DFT results

formula & symmetry & system & functional & remark & result & experiment \\
\hline
Pd6Sn2Te & P-62m & - & r²SCAN & - & optical reflectivity R at 450 nm 47 %; optical reflectivity R at 550 nm 55 %; optical reflectivity R at 633 nm 59 %; optical reflectivity R at 650 nm 61 % & - \\
Ba$_3$SbBO$_3$ & P6$_3$/mmc & for T = 600 K & r2SCAN+rVV10 & - & frequency at which the normalised accumulated lattice thermal conductivity for 100 nm crystallites reaches 50% 48 1/cm; frequency at which the normalised accumulated lattice thermal conductivity for 100 nm crystallites reaches 90% 132 1/cm & - \\
TiNi$_2$Ga$_5$ & I4/mmm & - & r²SCAN & - & Fermi-level DOS projected onto Ti 3d orbitals (per eV per Ti atom) 0.52; Fermi-level DOS projected onto Ni 3d orbitals (per eV per Ni atom) 0.45; Fermi-level DOS projected onto Ga 4s orbitals (per eV per Ga atom) 0.024; Fermi-level DOS projected onto Ga 4p orbitals (per eV per Ga atom) 0.12 & - \\
LaMo$_2$SbO$_9$ & C2/c & - & r²SCAN & - & electron effective mass m* 4.00 m_0 & - \\
Al(111)/C49-structured HfSi$_2$(111) interface & - & - & r2SCAN+rVV10 & - & work of separation (WoS) 1.99 J/m²; W$_{adh}$ (upper limit 2 × metal surface energy) 1.99 J/m²; contact angle θ 21 degrees; film–substrate separation 1.88 Å & - \\
InAl$_2$P$_3$ & Cc & - & GGA-PBEsol & - & ΔE$_f$ -0.45 eV/atom & - \\
Cs2MoF5 & P4/mmm & - & vdW-DF2 & not the ground state & magnetic moment per atom 0.38 μ_B/atom & - \\
CaGa$_2$SnO$_6$ & R3 & - & r²SCAN & - & distance to the convex hull 79 meV atom⁻¹; cohesive energy 5.03 eV/atom; ρ$_{calc}$ 5.86 g cm⁻³; spin-orbit-corrected formation energy per atom -2.224 eV/atom & - \\
HfRuPtSi2 & I-4m2 & Cu substituting for Pt, 1 in 5 & HISS & - & average DOS within approximately ±0.4 eV of the Fermi level 0.289 states/eV per atom & - \\
V3NiN & Pm-3m & - & r²SCAN & - & average volume per atom 11.4 Å^3/atom & - \\
Ba$_4$Ga$_2$O$_7$ & P2$_1$/c & - & HSE & - & calculated minimum direct band gap 5.07 eV & - \\
BaZnSi & P6$_3$/mmc & - & PET-OMat-S (machine-learned potential) & - & average volume per atom 27.4 Å^3/atom & volume = 26.90 Å³/atom (diffraction) \\
Nb$_2$MoO$_8$ & C2/m & - & PET-OMAD-S (machine-learned potential) & - & isotropic shear modulus μ (Hill approximation) 56.98 GPa; VRH-averaged elastic modulus E 155.5 GPa; VRH Poisson's ratio 0.365; longitudinal sound velocity v$_l$ (polycrystalline) 7.722 km/s; v$_t$ (polycrystal) 3.563 km/s; θ$_D$ from elastic constants 498.4 K & - \\
C12H14Br2N2Zn & C2/c & - & r2SCAN+rVV10 & - & average volume per atom 10.9 Å^3/atom & - \\
orthorhombic AgGaS$_2$ & - & Ga$_{Ag}$ & r2SCAN with HSE06 band edges & further charges may be stable & (2+/0) CTL above the VBM 1.46 eV; (2+/0) CTL below the CBM 0.92 eV & - \\
Li$_2$Tl$_2$PaSe$_4$ & C2/m & - & r2SCAN+rVV10 & - & average volume per atom 26.0 Å^3/atom & - \\
ZrNbCSn & P-3m1 & - & SG4 & - & calculated VBM–CBM gap 0.00 eV & - \\
orthorhombic ZnSnN$_2$ & Pna2$_1$ & - & strained cells' levels (r2SCAN, without spin-orbit coupling) & - & DP constant for holes 1.6 eV & - \\
Ag3Sn5P6 & I-43m & temperature: 600, bands: hse06, carriers: holes, doping: 19 & phonons at Γ and the response to a field (r2SCAN+rVV10) & - & static relative permittivity supplied to AMSET 19.4; effective PO phonon energy ħω_PO 17 meV & - \\
Mg$_6$IrZn$_{12}$ & R$\bar{3}$ & - & r²SCAN & - & unscreened plasma frequency 5.01 eV; rms electron group velocity at E$_F$ 7.33 ×10⁵ m/s; ρλ 15.6 ×10⁻¹⁶ Ω m²; minimum plasma energy ħω_p 4.43 eV; max. plasma freq. 5.27 eV; product of bulk resistivity and mean free path (ρ$_{0λ}$) along the optimal axis 14.4 ×10⁻¹⁶ Ω m² & - \\
SbInO$_3$ & Pnma & - & GW (G0W0 from r2SCAN) & - & calculated direct gap E$_g$,dir 3.059 eV & - \\
NaZn4Sb3 & P63/mmc & - & r²SCAN & - & Fermi-level DOS projected onto Zn 3d orbitals (per eV per Zn atom) 0.002; Fermi-level DOS projected onto Sb 5s orbitals (per eV per Sb atom) 0.004; Fermi-level DOS projected onto Sb 5p orbitals (per eV per Sb atom) 0.084 & - \\
SrMgZnGa2 & I-4m2 & - & r²SCAN & - & ΔE$_f$ -0.39 eV/atom & - \\
Ba$_3$Sn$_2$O$_7$ & Cmmm & +1% isotropic strain within the (001) plane & GGA-PBEsol & - & lowest zone-centre optic mode frequency (negative when imaginary) 26.81 1/cm; mean clamped-ion dielectric constant 4.528; polarization-averaged long-wavelength refractive index 2.128 & - \\
Zr$_5$Si$_2$Sb & I4/mcm & - & r²SCAN & - & unscreened plasma frequency 2.45 eV; rms electron group velocity at E$_F$ 2.33 ×10⁵ m/s; ρλ 21.1 ×10⁻¹⁶ Ω m²; minimum plasma energy ħω_p 2.30 eV; max. plasma freq. 2.71 eV; product of bulk resistivity and mean free path (ρ$_{0λ}$) along the optimal axis 16.2 ×10⁻¹⁶ Ω m² & - \\
ZnTeI & C2/m & - & r2SCAN+rVV10 & - & electron affinity E$_{EA}$ of the free-standing monolayer 3.67 eV; single-layer thickness (outermost atoms, center to center) 3.92 Å; layer-to-layer distance in the crystal 6.33 Å; shortest interlayer contact 3.65 Å & - \\
In$_6$GeBr$_8$ & R$\bar{3}$ & - & r2SCAN+rVV10 & - & size of the Ge NMR quadrupolar coupling C$_Q$ 3.97 MHz; highest NQR transition frequency for Ge 0.661 MHz & - \\
MgZn3S4 & Pm & at 600 K & r²SCAN & - & heat-carrier mean free path (median) 100 nm; median phonon group velocity (heat-carrying modes) 2.6 km/s; thermal-conductivity-weighted median phonon lifetime 35 ps & - \\
Ti$_4$RuGe & Cmmm & - & r²SCAN & - & ΔE$_f$ -0.42 eV/atom & - \\
YbPd$_2$SiP & I4mm & - & r²SCAN & - & DOS at E$_F$ with SOC 1.12 per eV per atom & - \\
Rh(001)/rutile-structured SnO$_2$(110) interface & - & - & r2SCAN+rVV10 with HSE06 band edges & - & Schottky barrier height for electrons 0.14 eV & - \\
C$_{12}$H$_{28}$N$_2$O$_4$Pd & P$\bar{1}$ & - & HSE & - & calculated minimum direct band gap 4.81 eV; calculated SOC-corrected band gap 4.71 eV & - \\